{"formula": "2H-SnS2", "sg": "P-3m1", "case": "+0.8% biaxial strain in the (10-10) plane", "xc": "HSE06+D3", "remark": "without LO-TO splitting", "ω_max(Γ) [cm^-1]": 352, "lab value": "unstrained SnS2 (P-3m1): highest zone-centre phonon = 339 cm⁻¹ (single crystal, room-temperature far-infrared reflectivity)"}
{"formula": "ordered Fe2As0.5P0.5", "sg": "Imma", "xc": "GGA-PBEsol", "remark": "not the ground state; doubtful: it relaxed to a cell whose proportions differ from the given one's by over 8%; without LO-TO splitting", "ω_max(Γ) [cm^-1]": 444}
{"formula": "NiSiO3", "sg": "R-3", "xc": "MACE-MPA-0 (machine-learned potential)", "remark": "without LO-TO splitting", "ω_max(Γ) [cm^-1]": 763}
{"formula": "ScAu5Si", "sg": "P4/mmm", "xc": "GGA-PBEsol", "remark": "without LO-TO splitting", "ω_max(Γ) [cm^-1]": 259}
{"formula": "Co3NiCu2", "sg": "P4mm", "xc": "PET-OMat-S (machine-learned potential)", "remark": "without LO-TO splitting", "ω_max(Γ) [cm^-1]": 267}
{"formula": "RhPt5Al4", "sg": "P4/mmm", "xc": "MACE-MPA-0 (machine-learned potential)", "remark": "without LO-TO splitting", "ω_max(Γ) [cm^-1]": 309}
{"formula": "Na3H2F", "sg": "I4/mmm", "xc": "SevenNet-0 (machine-learned potential)", "remark": "without LO-TO splitting", "ω_max(Γ) [cm^-1]": 818}
{"formula": "ScPtBi", "sg": "F-43m", "xc": "LDA", "remark": "without LO-TO splitting", "ω_max(Γ) [cm^-1]": 207}
{"formula": "In2GaAlAs4", "sg": "Cm", "xc": "r²SCAN", "remark": "without LO-TO splitting", "ω_max(Γ) [cm^-1]": 349}
{"formula": "Cd7S5SeTe", "sg": "R3m", "xc": "MACE-MPA-0 (machine-learned potential)", "remark": "without LO-TO splitting", "ω_max(Γ) [cm^-1]": 243}
{"formula": "Ba2Sc2O5", "sg": "C2/c", "xc": "r²SCAN", "remark": "without LO-TO splitting", "ω_max(Γ) [cm^-1]": 757}
{"formula": "ε-In2S3", "xc": "r²SCAN", "remark": "without LO-TO splitting", "ω_max(Γ) [cm^-1]": 341, "lab value": "In2S3 (tetragonal defect spinel, I41/amd): highest zone-centre phonon = 367 cm⁻¹ (Raman scattering)"}
{"formula": "Tl3NbO4", "sg": "Imm2", "case": "at 2 GPa", "xc": "GGA-PBEsol", "remark": "without LO-TO splitting", "ω_max(Γ) [cm^-1]": 826}
{"formula": "RbNiSbF6", "sg": "P3", "xc": "r²SCAN", "remark": "without LO-TO splitting", "ω_max(Γ) [cm^-1]": 472}
{"formula": "Nb4CuTe8", "sg": "F-43m", "xc": "PET-OMat-S (machine-learned potential)", "remark": "without LO-TO splitting", "ω_max(Γ) [cm^-1]": 231}
{"formula": "Cu2CoF9", "sg": "C2/m", "xc": "r2SCAN+U", "remark": "has imaginary modes; without LO-TO splitting", "ω_max(Γ) [cm^-1]": 629}
{"formula": "ScZr3C", "sg": "Pm-3m", "xc": "LDA", "remark": "without LO-TO splitting", "ω_max(Γ) [cm^-1]": 531}
{"formula": "BiCuO2", "sg": "Immm", "xc": "r²SCAN", "remark": "without LO-TO splitting", "ω_max(Γ) [cm^-1]": 652}
{"formula": "CaCoGe", "sg": "P4/nmm", "xc": "GGA-PBEsol", "remark": "without LO-TO splitting", "ω_max(Γ) [cm^-1]": 274}
{"formula": "Ca4SSe2Te", "sg": "P-4m2", "xc": "GGA-PBEsol", "remark": "without LO-TO splitting", "ω_max(Γ) [cm^-1]": 295}
{"formula": "Ba3Hf2O7", "sg": "I4/mmm", "case": "-0.75% biaxial strain in the (100) plane", "xc": "GGA-PBEsol", "remark": "without LO-TO splitting", "ω_max(Γ) [cm^-1]": 691}
{"formula": "Ag4CaBi2", "sg": "C2/m", "xc": "PET-MAD-S 1.6 (machine-learned potential)", "remark": "without LO-TO splitting", "ω_max(Γ) [cm^-1]": 151}
{"formula": "In2GaTeSe2", "sg": "P3m1", "xc": "PET-OMAD-S+D3(BJ) (machine-learned potential)", "remark": "without LO-TO splitting", "ω_max(Γ) [cm^-1]": 256}
{"formula": "Cr3Ni", "sg": "Cmmm", "xc": "GGA-PBEsol", "remark": "without LO-TO splitting", "ω_max(Γ) [cm^-1]": 346}